First-principles data

Task: estimate the r²SCAN+rVV10 result for KCuMnSe2 [I-4m2].
Answer: mean electron mass 0.35 m_e

Task: estimate the LAK result for TiGeO4 [F-43m] (on the lattice of SiGeO4).
Answer: mean electron mass 0.68 m_e

Experimentally, GaP (F-43m) has an electron mass of 0.35 m_e (298 K).
Task: estimate the DFT (PBE) result for GaP.
Answer: mean electron mass 0.31 m_e

Q: What does GLLB-SC give for PbHCl [P4/nmm] (with the lattice vectors of PbFCl)?
A: The mean electron mass is 0.34 m_e.

Q: What does DFT (PBE) give for delafossite AgInO2 [R-3m] (+0.5% biaxial strain in the (0001) plane) (remark: doubtful: the gap is so narrow that the bands may be inverted)?
A: The mean electron mass is 0.27 m_e.

Task: estimate the DFT (PBEsol) result for Si2N2O [Cmc21] (at 4 GPa).
Answer: mean electron mass 0.46 m_e

Q: What does r²SCAN+rVV10 give for InBPSb [R3m] (+1.5% biaxial strain in the (0001) plane)?
A: The mean electron mass is 0.19 m_e.

Q: What does BLYP give for ScAlN2 [R3m] (+1.6% uniaxial strain along [1-100]) (remark: doubtful)?
A: The mean electron mass is 2.02 m_e.

Task: estimate the BLYP result for cubic BAs ((111) in-plane biaxial strain of +0.8%).
Answer: mean electron mass 0.32 m_e

When unstrained ZnS (P63mc) is measured, the electron mass is 0.28 m_e (experimental value quoted from Madelung's 1992 compilation).
Q: What does GLLB-SC give for wurtzite ZnS [P63mc] (+3% biaxial strain in the (0001) plane)?
A: The mean electron mass is 0.20 m_e.

Q: What does DFT (PBEsol) give for ZnGaAlO4 [Imma] (-2.4% biaxial strain in the (001) plane)?
A: The mean electron mass is 0.30 m_e.

Q: What does r²SCAN+rVV10 give for Zn2AsPSe6 [R3]?
A: The mean electron mass is 0.30 m_e.

Q: What does r²SCAN+D3(BJ) give for zinc-blende BeS [F-43m]?
A: The mean electron mass is 0.36 m_e.

Task: estimate the DFT (r2SCAN) result for GaBPSb [P3m1].
Answer: mean electron mass 0.37 m_e

Q: What does r²SCAN+rVV10 give for Ag3GaTe2I2 [P-4m2]?
A: The mean electron mass is 0.16 m_e.

Task: estimate the DFT (r2SCAN) result for inverse perovskite K3AuO ((001) in-plane biaxial strain of -1%) (remark: doubtful).
Answer: mean electron mass 0.38 m_e

Task: estimate the r²SCAN+rVV10 result for AlN ((0001) in-plane biaxial strain of -2%).
Answer: mean electron mass 0.32 m_e

Q: What does DFT (r2SCAN) give for Pb2MgWO6 [Fm-3m] (with the lattice vectors of Ba2MgWO6)?
A: The mean electron mass is 1.05 m_e.

Task: estimate the r²SCAN+rVV10 result for ordered Ba0.5Sr0.5TiO3 [P4/mmm].
Answer: mean electron mass 0.60 m_e

Q: What does DFT (PBEsol) give for defect chalcopyrite HgAl2S4?
A: The mean electron mass is 0.25 m_e.

Task: estimate the mBJ result for ZrSiC2 [R3m] (+2.25% uniaxial strain along [0001], other dimensions held).
Answer: mean electron mass 0.54 m_e

Task: estimate the DFT (PBEsol) result for GaBP2 [P-4m2] (remark: doubtful: the gap is so narrow that the bands may be inverted).
Answer: mean electron mass 0.25 m_e

Q: What does DFT (PBEsol) give for SbTaO4 [I-4m2] (remark: doubtful)?
A: The mean electron mass is 0.53 m_e.

Q: What does DFT (r2SCAN) give for HgTaO3 [C2/m]?
A: The mean electron mass is 0.59 m_e.

Task: estimate the DFT (PBE) result for SnSi4C5 [I-4m2] (+3.38% shear strain between [110] and [001]).
Answer: mean electron mass 0.30 m_e

Task: estimate the DFT (PBE) result for ordered Sc0.5Ga0.5N [R-3m] (with the lattice vectors of ScInN2).
Answer: mean electron mass 0.55 m_e

Task: estimate the GLLB-SC result for CaCN2 [R-3m] ((0001) in-plane biaxial strain of +1.6%, no out-of-plane cell relaxation).
Answer: mean electron mass 0.63 m_e

Task: estimate the DFT (PBEsol) result for YBi2O4Cl [P4/mmm] (+2.25% uniaxial strain along [001]).
Answer: mean electron mass 0.24 m_e

Q: What does DFT-LDA give for rock-salt CaS (P = 1 GPa)?
A: The mean electron mass is 0.36 m_e.

Task: estimate the PBE+D3 result for Ge2SiN4 [R3m] (+1.5% biaxial strain in the (0001) plane, other dimensions held).
Answer: mean electron mass 0.38 m_e

Task: estimate the DFT (r2SCAN) result for SrGa2GeO6 [C2/m].
Answer: mean electron mass 0.38 m_e

Q: What does DFT (r2SCAN) give for t-ZrO2?
A: The mean electron mass is 0.89 m_e.